Calculated properties

HSE predicts that Rb2NaI3 [Immm] has a theoretical E_gap of 4.6 eV.

HSE gives Cd4OS3 [Pmn21] a theoretical E_gap of 1.8 eV.

HSE predicts that La6Al11TaO28 [C2] has a theoretical E_gap of 5.9 eV.

HSE predicts that ScZrSe [Cmcm] has a theoretical E_gap of 0.0 eV.

HSE predicts that AgNi3O2F6 [P-3m1] has a theoretical E_gap of 0.5 eV.

HSE gives Sr2AuSb2 [C2/m] a theoretical E_gap of 0.0 eV.

HSE predicts that NbRuAs [Pnma] has a theoretical E_gap of 0.0 eV.

PBEsol+DMFT predicts that LaNiAs2 [P4/nmm] ((001) plane strained biaxially by +2%, remaining dimensions unchanged) has a theoretical E_gap of 0.0 eV.

HSE predicts that Pb2UF8 [I4/mmm] has a theoretical E_gap of 3.3 eV.

WC gives RuCuP [F-43m] (on the lattice of RuPtP) a theoretical E_gap of 0.0 eV.

HSE06+D3 predicts that a 2D sheet of LuInI6 [C2] (2-layer stack) has a theoretical E_gap of 2.7 eV.

r²SCAN predicts that Na2MnTiS4 [P2/m] has a theoretical E_gap of 0.0 eV.

HSE predicts that CsLaO2 [P6_3/mmc] has a theoretical E_gap of 4.2 eV.

HSE predicts that PdBrCl3 [P1] has a theoretical E_gap of 1.5 eV.

HSE gives K6MoP4 [P6_3mc] a theoretical E_gap of 1.5 eV.

HLE17 gives In2O3 [Pbcn] (+1.5% (010) biaxial strain) a theoretical E_gap of 1.7 eV. Experimentally, unstrained In2O3 (cubic bixbyite, Ia-3) has a band gap of 2.7 eV (single crystal, photoemission).

HSE predicts that Ba2Mg2Sb2O [P6_3/mmc] has a theoretical E_gap of 1.4 eV.

HSE gives PtIn2 [Fm-3m] a theoretical E_gap of 0.0 eV.

HISS gives CeNi2Si2(100) surface [I4/mmm] (4.0 Å thick layer) a theoretical E_gap of 0.0 eV. In experiments on bulk CeNi2Si2 (I4/mmm), the band gap is 0 eV (a metal, no gap).

HSE predicts that NaCl-type ScS (uniaxial strain ε = +3.6% along [110]) has a theoretical E_gap of 0.0 eV. Experimentally, unstrained ScS (Fm-3m) has a band gap of 0 eV (a metal, no gap).

DFT-LDA predicts that RuPd2NiGe2 [P-4m2] has a theoretical E_gap of 0.0 eV.

r²SCAN predicts that Sr2Au3Sb [Fmmm] has a theoretical E_gap of 0.0 eV.

HSE gives Ba2ZnB6O12 [P-1] a theoretical E_gap of 6.0 eV.

HSE gives Cu3In3Ta2S8 [C2] a theoretical E_gap of 2.7 eV.